compound	space group	system	method	remark	result	measured
La-Mg-Sn compound LaMgSn6	P4/mmm, no. 123	-	r2SCAN	-	reflectance (450 nm) 73 %; reflectance (550 nm) 79 %; reflectance (633 nm) 81 %; reflectance (650 nm) 81 %	-
eta-carbide Ti3NiAl2C	-	-	r2SCAN	-	volume 13.3 Å³/atom	-
C4H6F4Li2N2O11S4	P-1, no. 2	-	r²SCAN+rVV10	-	volume 11.8 Å³/atom	volume = 12.76 Å³/atom (223 K, diffraction)
YCrCl6 (yttrium chromium chloride)	C2, no. 5	-	r²SCAN+U+rVV10	-	mean electron mass 4.40 m_e	-
MnIrBr6 (manganese iridium bromide)	P-31m, no. 162	-	r²SCAN+U+rVV10	-	calculated band gap 0.00 eV	-
Li2HgSiSe4	I-4, no. 82	-	r²SCAN+rVV10	-	density 4.84 g/cm³; energy above competing phases -7 meV/atom; cohesive energy 3.27 eV/atom	-
Mg-Ag-In compound Mg6AgIn2	P-62m, no. 189	-	r2SCAN	-	mean Bader basin volume (Mg) 8.4 Å³; mean Bader basin volume (Ag) 47.6 Å³; mean Bader basin volume (In) 48.2 Å³	-
Rb2PbS2 (rubidium lead sulfide)	P2_1/c, no. 14	-	DD-r²SCANH with spin-orbit coupling	-	excess of the least direct gap over the band gap by DD-r2SCANH 0.00 eV	-
ErZrSb	I4/mmm	(101) surface, ending in half a plane of Er over Sb	r2SCAN	-	work function 3.51 eV	-
Lu3GaO6 (lutetium gallium oxide)	Cmc2_1, no. 36	at 12 GPa	PBEsol	without LO-TO splitting	top optical phonon 708 cm-1	-
Zr3TiO8	I-42m	neutral O vacancy, site 8i at 0.22 0.22 0.41, O-rich	r2SCAN	-	defect formation energy 5.91 eV	-
Ca2CoGe2 (calcium cobalt germanide)	C2/m, no. 12	-	r2SCAN	-	net moment 0.00 μB/atom	-